Calculated properties

VS2H (R3m), +3% uniaxial strain along [1-100] by HSE06+D3 => computed minimum vertical band gap 2.819 eV, reciprocal of the direction-averaged inverse hole effective mass 1.205 m_0, elastic strain energy 7.158 meV per atom, uniaxial stress (tension positive) 5.735 GPa
Ba₂SnSeS₆ (#31) by DFT-PBEsol => computed minimum vertical band gap 1.026 eV
CdAlSbSe (#160) by DFT-r2SCAN => computed minimum vertical band gap 0.904 eV
zinc-blende ZnSe (#216), +2.25% shear strain between [110] and [001] by DFT-r2SCAN => computed minimum vertical band gap 1.801 eV [expt.: unstrained ZnSe (cubic, F-43m): band gap = 2.67 eV (300 K)]
Cd5HgS3TeSe2 (Cm), -1.6% biaxial strain in the (001) plane by GW (G₀W₀@r2SCAN) => computed minimum vertical band gap 1.068 eV
tungsten trifluoride (#12), +0.8% biaxial strain in the (001) plane by optB88-vdW => computed minimum vertical band gap 0.569 eV
Ga4C3 (R-3m), +0.8% biaxial strain in the (0001) plane by DFT-r2SCAN => computed minimum vertical band gap 1.404 eV
gallium(II) sulfide (#166), +1.12% shear strain between [1-100] and [0001] by HSE06+D3(BJ) => computed minimum vertical band gap 2.620 eV [expt.: GaS (3-layer polytype, R-3m): band gap = 2.55 eV (film, room-temperature photoluminescence)]
alpha-magnesium sesquicarbide(100) surface, 7.9 Å film by TASK => computed minimum vertical band gap 2.051 eV
Ag₂HgSnTe₄ (#121) by DFT-HSE06 => computed minimum vertical band gap 0.260 eV
Cd4HgTe2Se3 (Cm), +3% biaxial strain in the (100) plane, other dimensions held by DFT-HSE06 => computed minimum vertical band gap 0.417 eV
Ca₂TiO₄ (#139) by DFT-r2SCAN => computed minimum vertical band gap 2.677 eV
LiAgAl₂Se₄ (#121) by WC => computed minimum vertical band gap 1.494 eV
Y2ScInN4 (P4mm), -1% biaxial strain in the (001) plane by SCAN0 => computed minimum vertical band gap 2.446 eV
Br₃F (#36), at 4 GPa by HSE06+D3 => computed minimum vertical band gap 2.890 eV, reciprocal of the direction-averaged inverse hole effective mass 1.525 m_0
Rb₂BiOF₅ (#107) by DFT (LDA) => computed minimum vertical band gap 2.035 eV
C₆HF₂N₃O₆ (#5), at 1.5 GPa by rVV10 => computed minimum vertical band gap 2.631 eV
Sb4Se4Br3Cl (Cm) by rVV10 => computed minimum vertical band gap 0.798 eV
TaIrGe (#216) by mTASK => computed minimum vertical band gap 2.411 eV
Mg₅Sn₃Se₈ (#166) by sX-LDA => computed minimum vertical band gap 1.092 eV
CdHgSeTe (#160) by PBE0 => computed minimum vertical band gap 0.949 eV
Ag2Al2STeSe2 (C2), +1% biaxial strain in the (001) plane, other dimensions held by mBEEF => computed minimum vertical band gap 1.926 eV
Mg₂La₃YO₈ (#38) by DFT-HSE06 => computed minimum vertical band gap 4.154 eV
Al₄PAs₂Sb (#82), on the lattice of Ga4PAs2Sb by DFT (LDA) => computed minimum vertical band gap 1.010 eV
SrMgAsBr (#129), on the lattice of BaMgAsBr by TASK => computed minimum vertical band gap 3.075 eV
gallium(III) sulfide (#8), +1.6% uniaxial strain along [001] by DFT-HSE06 => computed minimum vertical band gap 2.597 eV [expt.: unstrained Ga2S3 (monoclinic, Cc): band gap = 3.05 eV (single crystal, 300 K, thermoreflectance)]
BaSrLi2Sb2 (P-3m1) by GW (G₀W₀@r2SCAN) => computed minimum vertical band gap 1.895 eV
In₃GaSe₂S₂ (#160), +1.5% uniaxial strain along [11-20] by HSE06+D3(BJ) => computed minimum vertical band gap 1.382 eV, elastic strain energy 1.299 meV per atom, uniaxial stress (tension positive) 1.076 GPa
BaCdOPo (#186), +0.75% biaxial strain in the (10-10) plane by DD-RSH-CAM (remark: doubtful: the k-mesh, or the interpolation on it, may be too coarse) => computed minimum vertical band gap 1.499 eV
CsIrTe₂ (#166), +1.5% uniaxial strain along [0001] by DFT-PBEsol => computed minimum vertical band gap 0.887 eV
Al₂Se₃S₂ (#8), +2% uniaxial strain along [010] by DFT-HSE06 => computed minimum vertical band gap 3.019 eV, reciprocal of the direction-averaged inverse hole effective mass 1.048 m_0, elastic strain energy 2.685 meV per atom, uniaxial stress (tension positive) 1.820 GPa
V₂MoO₈ (#35), -0.75% uniaxial strain along [100] by GW (G₀W₀@r2SCAN) => computed minimum vertical band gap 2.541 eV